Crystal & Symmetry & measured & Method & Remark & Bulk elastic modulus [GPa] \\
\hline
CaLaFe4Si4 (calcium lanthanum iron silicide) & P4/mmm & - & PBEsol & - & 120 \\
wolframite-type indium niobate & - & bulk modulus = 179 GPa (powder, synchrotron X-ray diffraction under pressure) & r2SCAN & - & 182 \\
MgPt2Ni intermetallic & Cmmm & - & PBEsol & - & 189 \\
Nb2PdSe4S2 & C2/m & - & r2SCAN+rVV10 & - & 44 \\
Zr2SiGeO8 & I-4m2 & - & SOGGA & - & 214 \\
V4CN3 & P2/m & - & MACE-MPA-0 (machine-learned potential) & - & 306 \\
Pt5Ga & C2/m & - & PBEsol & - & 256 \\
Fe3Ir intermetallic & Pmmn & - & r2SCAN & - & 186 \\
RbCeTe2 (rubidium cerium telluride) & R-3m & - & r2SCAN+rVV10 & - & 29 \\
KZnP (potassium zinc phosphide) & P6_3/mmc & - & r2SCAN & - & 42 \\
Cs2Ca2AsSb & P4mm & - & r2SCAN & - & 20 \\
Cu2ZrSTe2 & C2/m & - & PET-OMat-S (machine-learned potential) & - & 42 \\
RuNb8Mo3O32 (ruthenium niobium molybdenum oxide) & P1 & - & r2SCAN & - & 138 \\
Ba2Mg5Ag5 & Pmmm & - & r2SCAN & - & 42 \\
CaGaGeN3 & Cc & - & r2SCAN & - & 159 \\
AlW4Se8 (aluminum tungsten selenide) & F-43m & - & r2SCAN & - & 91 \\
Cd3CoCr8S16 (cadmium cobalt chromium sulfide) & P6_3mc & - & r2SCAN & - & 87 \\
Ba4CoTa2NbO12 & R-3m & - & r2SCAN & - & 151 \\
MoNi6Zn intermetallic & P4/mmm & - & r2SCAN & - & 222 \\
ZnBeSi2N4 & I-4 & - & r2SCAN & - & 224 \\
AgSb2Te4 & R-3m & - & r2SCAN+D4 & - & 34 \\
C16H26Co2O4P2 & P-1 & - & r2SCAN+rVV10 & - & 10 \\
ThNiCuSi2 (thorium nickel copper silicide) & I-4m2 & - & PBEsol & - & 156 \\
Ag2SnSe2S & Cmc2_1 & - & r2SCAN+rVV10 & - & 48 \\
AgTiS2 (silver titanium sulfide) & P6_3/mmc & - & PBEsol & - & 83 \\
GaAsS4 & I-4 & - & PET-OMAD-S+D3(BJ) (machine-learned potential) & doubtful: it relaxed to a cell whose proportions differ from the given one's by over 8% & 31 \\
ordered Ta0.1875Nb0.8125 & Amm2 & - & r2SCAN & - & 180 \\
Zr2V3Ge4 & Pnma & - & r2SCAN & - & 136 \\
FeTeS & Pmn2_1 & - & r2SCAN & - & 116 \\
Sc2STeSe & P2/m & - & rVV10 & - & 36 \\
ZrSe2S & P2_1/m & - & r2SCAN+rVV10 & - & 40 \\
NaBa4Al2B8O18Cl3 & P4_2nm & - & r2SCAN & - & 62 \\